DFT results

Formula & Symmetry & Case & observed & Functional & Remark & Result \\
\hline
Mo$_{2}$B & P$\bar{3}$1m & - & Mo2B (I4/mcm): Debye temperature = 478 K (calorimetric, low-temperature specific heat) & SevenNet-l3i5 (machine-learned potential) & - & stiffness matrix element C44 94.84 GPa; Poisson's ratio (Hill) 0.373; polycrystalline longitudinal sound velocity 6.809 km s⁻¹; polycrystalline transverse sound velocity 3.061 km s⁻¹; Θ$_{D}$ (elastic) 437.5 K \\
ordered Ba$_{0.5}$Sr$_{0.5}$Ag & Amm2 & - & - & r²SCAN & - & ρλ product along the least favorable axis 28.1 ×10⁻¹⁶ Ω m² \\
BaAg$_{8}$Se$_{6}$ & R$\bar{3}$ & - & - & r2SCAN+rVV10 & - & Ag 4d contribution to N(E$_{F}$) in states per eV per Ag atom 0.30; Ba 5d contribution to N(E$_{F}$) in states per eV per Ba atom 0.20; Se 4p contribution to N(E$_{F}$) in states per eV per Se atom 1.29 \\
laitakarite (Bi$_{4}$Se$_{3}$) & - & - & volume = 30.08 Å³/atom (diffraction) & PET-MAD-S 1.6+D3(BJ) (machine-learned potential) & - & mean atomic volume 30.8 Å3/atom \\
Ba3Si2B6O16 & P-1 & Be on B's site, site 2i at 0.32 0.76 0.3 & - & HSE & - & (+/0) defect level above the top of the valence band 0.17 eV; (+/0) defect level below the bottom of the conduction band 7.20 eV; (0/-) defect level above the top of the valence band 0.98 eV; (0/-) defect level below the bottom of the conduction band 6.39 eV \\
VAl & Pmma & - & - & r²SCAN & - & absorption cross section per unit volume of a small sphere in water from 400 to 700 nm 13 μm²/μm³; absorption cross section per unit volume of a small sphere in water from 700 to 1350 nm 5.2 μm²/μm³ \\
Rb$_{2}$KBi$_{2}$ & C2/c & - & - & r2SCAN+rVV10 & - & calculated E$_{g}$ 0.00 eV \\
La6As3TeS2 & C2/m & - & - & r2SCAN+rVV10 & - & centroid of the occupied S 3p PDOS (E$_{F}$ = 0) -4.40 eV \\
CaFeSi2O6 & C2/c & - & - & r2SCAN+U & - & calculated E$_{g}$ 3.14 eV \\
P4Te3 & R-3m & - & - & GGA-PBEsol & - & mean atomic volume 21.5 Å3/atom \\
Hf$_{2}$Cu$_{2}$Sn & Cmmm & 119Sn nuclear gamma resonance (NGR) spectrum & - & r²SCAN & - & Sn isomer shift relative to CaSnO$_{3}$ or SnO$_{2}$ 1.59 mm/s; Sn Mössbauer ΔE$_{Q}$ -1.28 mm/s; V$_{zz}$ at the Sn nucleus 15.4 ×10²¹ V/m²; EFG asymmetry parameter η at the Sn site 0.11 \\
cubic GaAs (100)/cubic LiF (100) interface & - & - & - & r2SCAN+rVV10 & - & work of separation 0.342 J/m²; minimum interfacial distance 2.27 angstrom; dipole-induced potential shift at the interface 1.33 eV \\
Zr$_{2}$RhCu & Amm2 & - & - & r²SCAN & - & reflectance at 450 nm 49 %; reflectance at 550 nm 51 %; reflectance at 633 nm 53 %; reflectance at 650 nm 54 % \\
Na2BiCrF8 & Cmmm & - & - & r2SCAN+U & - & magnetic moment 0.25 μ_B/atom \\
SrCuNiF6 & C2 & (100) surface, 10.8 Å film & - & r²SCAN & - & maximum local spin moment 1.752 μ_B \\
PtTiO$_{4}$ & I4$_{1}$md & - & - & r2SCAN with spin–orbit coupling & The undoped crystal's own electrons and holes change the coefficient by 10 μV/K or more up to 10¹⁹ per cm³ at 900 K, and the second set's often at heavier doping and lower temperature too. Those values hang on the gap, and on giving electrons and holes the same relaxation time. r2SCAN usually makes a gap too narrow. HSE06 gives these bands a gap of 2.34 eV & Seebeck coefficient S$_{a}$ of the undoped material at 600 K -337 μV K⁻¹; Seebeck coefficient S$_{a}$ of the undoped material at 900 K -277 μV K⁻¹; thermopower S (undoped, c direction, 600 K) -194 μV K⁻¹; thermopower S (undoped, c direction, 900 K) -156 μV K⁻¹ \\